monoclinic Ca2P2S6 (C2/m, monoclinic) by HSE06 → theoretical smallest direct band-gap energy E_g,dir 3.64 eV, bandgap calculated with spin–orbit coupling (SOC) 3.64 eV
BAs3N (P312) by HSE06 → theoretical smallest direct band-gap energy E_g,dir 1.58 eV, bandgap calculated with spin–orbit coupling (SOC) 1.43 eV
KNiP3O9 (R3) by HSE06 → theoretical smallest direct band-gap energy E_g,dir 6.21 eV
cubic Y3SbO6 (I213, cubic) by HSE06 → theoretical smallest direct band-gap energy E_g,dir 3.53 eV, bandgap calculated with spin–orbit coupling (SOC) 3.51 eV
rhombohedral LiTlRu2O8 (R-3, rhombohedral) by HSE06 → theoretical smallest direct band-gap energy E_g,dir 1.06 eV
cubic VFeOsAl (F-43m, cubic) by r2SCANh → theoretical smallest direct band-gap energy E_g,dir 0.89 eV, D_calc 10.80 g/cm³, ΔE vs. competing phases 92 meV/atom
orthorhombic strontium zinc oxysulfide (P212121, orthorhombic) by r2SCAN → theoretical smallest direct band-gap energy E_g,dir 3.25 eV
orthorhombic Ba3GeO (Pnma, orthorhombic) by GW (G0W0@r2SCAN) → theoretical smallest direct band-gap energy E_g,dir 0.71 eV, renormalisation factor Z at the valence-band maximum 0.72, quasiparticle renormalization factor Z at the CBM 0.73, bandgap calculated with spin–orbit coupling (SOC) 0.69 eV, theoretical direct gap E_g,dir with spin-orbit coupling included 0.69 eV; vs lab value: optical gap 0.58 eV (at an unstated temperature, by diffuse reflectance, on a polycrystal)
monoclinic CaMnSn2Br8 (P2/m, monoclinic) by HSE06 → theoretical smallest direct band-gap energy E_g,dir 3.26 eV, bandgap calculated with spin–orbit coupling (SOC) 3.18 eV
triclinic Sc3In3(NO3)2F16 (P-1, triclinic) by HSE06 → theoretical smallest direct band-gap energy E_g,dir 5.71 eV
double perovskite Ba2CaTeO6 by HSE06 → theoretical smallest direct band-gap energy E_g,dir 5.22 eV, bandgap calculated with spin–orbit coupling (SOC) 5.22 eV, theoretical direct gap E_g,dir with spin-orbit coupling included 5.22 eV
rhombohedral BePtF6 (R-3, rhombohedral) by HSE06 → theoretical smallest direct band-gap energy E_g,dir 4.49 eV, bandgap calculated with spin–orbit coupling (SOC) 4.45 eV, theoretical direct gap E_g,dir with spin-orbit coupling included 4.46 eV
rhombohedral CH (R-3m, rhombohedral) by HSE06 → theoretical smallest direct band-gap energy E_g,dir 4.74 eV
hexagonal RbCaP3O9 (P-6c2, hexagonal) by HSE06 → theoretical smallest direct band-gap energy E_g,dir 7.10 eV, bandgap calculated with spin–orbit coupling (SOC) 6.96 eV
monoclinic ditantalum pentoxide (C2, monoclinic) by HSE06 → theoretical smallest direct band-gap energy E_g,dir 4.43 eV, bandgap calculated with spin–orbit coupling (SOC) 3.89 eV, theoretical direct gap E_g,dir with spin-orbit coupling included 4.40 eV; vs lab value: Ta2O5 (Amm2): band gap 4.0 eV (powder, diffuse reflectance); Ta2O5 (phase not stated): band gap 4.0 eV (approximate)
tetragonal CsKCa2Bi2 (P4mm, tetragonal) by HSE06 → theoretical smallest direct band-gap energy E_g,dir 1.63 eV, bandgap calculated with spin–orbit coupling (SOC) 1.11 eV, theoretical direct gap E_g,dir with spin-orbit coupling included 1.18 eV
gamma-erbium pyrosilicate by HSE06 (remark: 4f levels left out) → theoretical smallest direct band-gap energy E_g,dir 6.81 eV
triclinic BaAg2GeTeS3 (P1, triclinic) by HSE06 → theoretical smallest direct band-gap energy E_g,dir 1.31 eV, bandgap calculated with spin–orbit coupling (SOC) 1.30 eV, theoretical direct gap E_g,dir with spin-orbit coupling included 1.30 eV
PbHF3 (P21/m) by r2SCAN → theoretical smallest direct band-gap energy E_g,dir 5.33 eV, bandgap calculated with spin–orbit coupling (SOC) 4.52 eV
monoclinic LiPm2OsO6 (P21/c, monoclinic) by HSE06 (remark: 4f levels left out) → theoretical smallest direct band-gap energy E_g,dir 2.42 eV
trigonal Np2H2IBr3 (P3m1, trigonal) by HSE06 → theoretical smallest direct band-gap energy E_g,dir 3.21 eV
monoclinic RbNaPu2Cl8 (P2/m, monoclinic) by HSE06 → theoretical smallest direct band-gap energy E_g,dir 3.64 eV
Li4NiSi2O7 (P1) by HSE06 → theoretical smallest direct band-gap energy E_g,dir 4.75 eV
C20H12Cl4N2 (P21/c) by HSE06 → theoretical smallest direct band-gap energy E_g,dir 3.01 eV, bandgap calculated with spin–orbit coupling (SOC) 2.80 eV
triclinic C22H38O6 (P1, triclinic) by HSE06 → theoretical smallest direct band-gap energy E_g,dir 5.48 eV, bandgap calculated with spin–orbit coupling (SOC) 5.26 eV
monoclinic ZnAu2F8 (P21/c, monoclinic) by GW (G0W0@r2SCAN) → theoretical smallest direct band-gap energy E_g,dir 5.55 eV, renormalisation factor Z at the valence-band maximum 0.77, quasiparticle renormalization factor Z at the CBM 0.79, bandgap calculated with spin–orbit coupling (SOC) 5.37 eV, theoretical direct gap E_g,dir with spin-orbit coupling included 5.44 eV
orthorhombic PbGaO(BO3) (Pnma, orthorhombic) by HSE06 → theoretical smallest direct band-gap energy E_g,dir 4.44 eV, bandgap calculated with spin–orbit coupling (SOC) 4.16 eV, theoretical direct gap E_g,dir with spin-orbit coupling included 4.23 eV
K3PaS8 (I-42m) by HSE06 → theoretical smallest direct band-gap energy E_g,dir 2.72 eV, bandgap calculated with spin–orbit coupling (SOC) 2.49 eV, theoretical direct gap E_g,dir with spin-orbit coupling included 2.52 eV
trigonal Rb2Pa(PO4)2 (P-3, trigonal) by r2SCAN → theoretical smallest direct band-gap energy E_g,dir 1.56 eV, bandgap calculated with spin–orbit coupling (SOC) 1.32 eV
triclinic V4O5F7 (P1, triclinic) by HSE06 → theoretical smallest direct band-gap energy E_g,dir 3.13 eV
rhombohedral SnP2S6 (R3, rhombohedral) by r2SCAN+D4 → theoretical smallest direct band-gap energy E_g,dir 1.76 eV
tetragonal Ba2NdCu2NbO8 (P4/mmm, tetragonal) by HSE06 (remark: 4f levels left out) → theoretical smallest direct band-gap energy E_g,dir 2.80 eV